## B2 HfRu
r²SCAN results
resistivity ρ at 300 K: 6 micro-ohm cm

## LaSn intermetallic (space group Cmcm)
r²SCAN results
magnetic moment per atom: 0.0 Bohr magnetons per atom

## ordered Sn0.5Ge0.25Si0.25 (space group P-4m2)
r²SCAN results
remark: doubtful: the gap is so narrow that the bands may be inverted
orientationally averaged effective hole mass (harmonic average): 0.043 m₀

## Mg3Au2Sn3 intermetallic (space group Imm2)
r²SCAN results
mean atomic volume: 24 A^3/atom

## molybdenum niobium nitride Mo3NbN4 (space group P4/mmm)
PBEsol results
density of states within about 0.2 eV of the Fermi energy: 0.654 states/eV per atom

## lanthanum zinc nickel oxide La2ZnNiO6 (space group R-3)
r²SCAN+U results
density ρ: 7.19 g/cm3
E_compound − E_competing phases: 2 meV per atom

## SrGaGeH (space group P3m1)
HSE06@PBE results
calculated lowest direct band-gap energy E_dir: 1.168 eV

## cesium sulfide CsS (space group P-62m)
r²SCAN results
calculated Eg: 1.9 eV

## CuMo2O7 (space group P-1)
r²SCAN results
enthalpy of formation: -1.8 eV/atom

## MnNbO4 (space group C2/m)
r²SCAN results
enthalpy of formation: -2.5 eV/atom

## fluorite-type ScH2
PBEsol results
bulk modulus B0: 103 GPa
lab value: bulk modulus = 114 GPa

## bismuth iodide Bi4I (space group C2/m)
r²SCAN+D4 results
magnetic moment per atom: 0.0 Bohr magnetons per atom

## titanium nickel silicide TiNiSi (space group F-43m)
PET-OMAD-S (machine-learned potential) results
mean atomic volume: 14 A^3/atom
lab value: TiNiSi (Pnma): volume = 13.19 Å³/atom (diffraction)

## lithium copper magnesium sulfide LiCuMgS2 (space group P3m1)
r²SCAN, of the electrons alone results
refr. index: 2.345
linear birefringence: 0.171

## CaSnO3 (space group Pnma)
PBE results
density ρ: 5.36 g/cm3
E_compound − E_competing phases: 15 meV per atom
cohesive energy: 5.11 eV/atom
lab value: density = 5.572 g/cm³ (perovskite type, X-ray cell volume)

## CrAlB3 (space group Cm)
PW91 results
density of states within about 0.4 eV of the Fermi energy: 0.244 states/eV per atom